Computed values

crystal & symmetry & functional & result & experiment \\
\hline
Zr3Ir2Al & No. 227 & PBEsol, fully quasi-harmonic & mean linear thermal expansion at 300 K in the full quasi-harmonic approximation by PBEsol 8.6 10⁻⁶/K & - \\
DyMgIn & No. 189 & PBEsol & mean linear thermal expansion at 300 K in the full quasi-harmonic approximation by PBEsol 14.5 10⁻⁶/K; share of the other modes' expansion at 300 K that stiffening modes cancel, by PBEsol 0.0 %; mismatch with 21 × 10⁻⁶/K of the mean linear thermal expansion at 300 K by PBEsol 7.4 10⁻⁶/K & - \\
UPt4Ge12 & No. 204 & PBEsol & mean linear thermal expansion at 300 K in the full quasi-harmonic approximation by PBEsol 11.2 10⁻⁶/K; share of the other modes' expansion at 300 K that stiffening modes cancel, by PBEsol 4 % & - \\
MgBe2P2 & P-3m1 & PBEsol & mean linear thermal expansion at 300 K in the full quasi-harmonic approximation by PBEsol 11.5 10⁻⁶/K; share of the other modes' expansion at 300 K that stiffening modes cancel, by PBEsol 0.0 %; absolute value of the mean linear thermal expansion at 300 K by PBEsol 11.1 10⁻⁶/K & - \\
HoIrGe2 & No. 71 & PBEsol & mean linear thermal expansion at 300 K in the full quasi-harmonic approximation by PBEsol 8.9 10⁻⁶/K; share of the positive part of the expansion at 300 K that modes with a negative Grüneisen parameter cancel, by PBEsol 1 % & - \\
Li3Ru6Zn2P6 & No. 139 & PBEsol & mean linear thermal expansion at 300 K in the full quasi-harmonic approximation by PBEsol 9.9 10⁻⁶/K; share of the other modes' expansion at 300 K that stiffening modes cancel, by PBEsol 0.0 % & - \\
fluorite-type scandium dihydride & - & PBEsol, fully quasi-harmonic & mean linear thermal expansion at 300 K in the full quasi-harmonic approximation by PBEsol 7.5 10⁻⁶/K & - \\
Al2Si5P3 & No. 119 & PBEsol & mean linear thermal expansion at 300 K in the full quasi-harmonic approximation by PBEsol 2.6 10⁻⁶/K; share of the other modes' expansion at 300 K that stiffening modes cancel, by PBEsol 53 % & - \\
ZrNbSi & No. 139 & PBEsol & mean linear thermal expansion at 300 K in the full quasi-harmonic approximation by PBEsol 6.4 10⁻⁶/K; share of the other modes' expansion at 300 K that stiffening modes cancel, by PBEsol 0.0 % & - \\
tantalum dihydride (TaH2) & No. 186 & PBEsol, fully quasi-harmonic & mean linear thermal expansion at 300 K in the full quasi-harmonic approximation by PBEsol 5.5 10⁻⁶/K & - \\
NbPdPt & No. 44 & PBEsol & mean linear thermal expansion at 300 K in the full quasi-harmonic approximation by PBEsol 8.7 10⁻⁶/K; share of the other modes' expansion at 300 K that stiffening modes cancel, by PBEsol 0.0 %; mismatch with 8 × 10⁻⁶/K of the mean linear thermal expansion from 300 to 1000 K by PBEsol 0.7 10⁻⁶/K & - \\
GdMn2B6 & No. 71 & PBEsol & mean linear thermal expansion at 300 K in the full quasi-harmonic approximation by PBEsol 5.6 10⁻⁶/K; share of the positive part of the expansion at 300 K that modes with a negative Grüneisen parameter cancel, by PBEsol 0.0 % & - \\
Ca4MgRh6Sb6 & No. 229 & PBEsol & mean linear thermal expansion at 300 K in the full quasi-harmonic approximation by PBEsol 12.0 10⁻⁶/K; share of the other modes' expansion at 300 K that stiffening modes cancel, by PBEsol 0.0 % & - \\
NaZr3N4 & Pm-3m & PBEsol & mean linear thermal expansion at 300 K in the full quasi-harmonic approximation by PBEsol 9.9 10⁻⁶/K; share of the other modes' expansion at 300 K that stiffening modes cancel, by PBEsol 0.0 % & - \\
Ti2CN & R-3m & PBEsol, fully quasi-harmonic & mean linear thermal expansion at 300 K in the full quasi-harmonic approximation by PBEsol 6.6 10⁻⁶/K & TiC0.5N0.5 (alloy, Fm-3m): linear thermal expansion coefficient = 8.8 10⁻⁶/K (298 to 1273 K, high-temperature powder XRD) \\
Ra2Au3Ge5 & No. 72 & PBEsol & mean linear thermal expansion at 300 K in the full quasi-harmonic approximation by PBEsol 20.4 10⁻⁶/K; share of the other modes' expansion at 300 K that stiffening modes cancel, by PBEsol 0.0 %; mismatch with 21 × 10⁻⁶/K of the mean linear thermal expansion at 300 K by PBEsol 3.1 10⁻⁶/K & - \\
MgHfN2 & No. 141 & PBEsol, fully quasi-harmonic & mean linear thermal expansion at 300 K in the full quasi-harmonic approximation by PBEsol 9.5 10⁻⁶/K & - \\
LaRhSi3 & I4mm & PBEsol & mean linear thermal expansion at 300 K in the full quasi-harmonic approximation by PBEsol 9.1 10⁻⁶/K; share of the other modes' expansion at 300 K that stiffening modes cancel, by PBEsol 0.0 % & - \\
Ca2Pd3PtAs3 & No. 44 & PBEsol, fully quasi-harmonic & mean linear thermal expansion at 300 K in the full quasi-harmonic approximation by PBEsol 9.1 10⁻⁶/K & - \\
niobium tin carbide MAX phase & - & PBEsol, fully quasi-harmonic & mean linear thermal expansion at 300 K in the full quasi-harmonic approximation by PBEsol 7.2 10⁻⁶/K & linear thermal expansion coefficient = 7.8 10⁻⁶/K (211 MAX phase, polycrystal, dilatometry) \\
HfZr2S & No. 187 & PBEsol, fully quasi-harmonic & mean linear thermal expansion at 300 K in the full quasi-harmonic approximation by PBEsol 8.9 10⁻⁶/K & - \\
NaPd3H & No. 221 & PBEsol & mean linear thermal expansion at 300 K in the full quasi-harmonic approximation by PBEsol 28.7 10⁻⁶/K; share of the other modes' expansion at 300 K that stiffening modes cancel, by PBEsol 0.0 % & - \\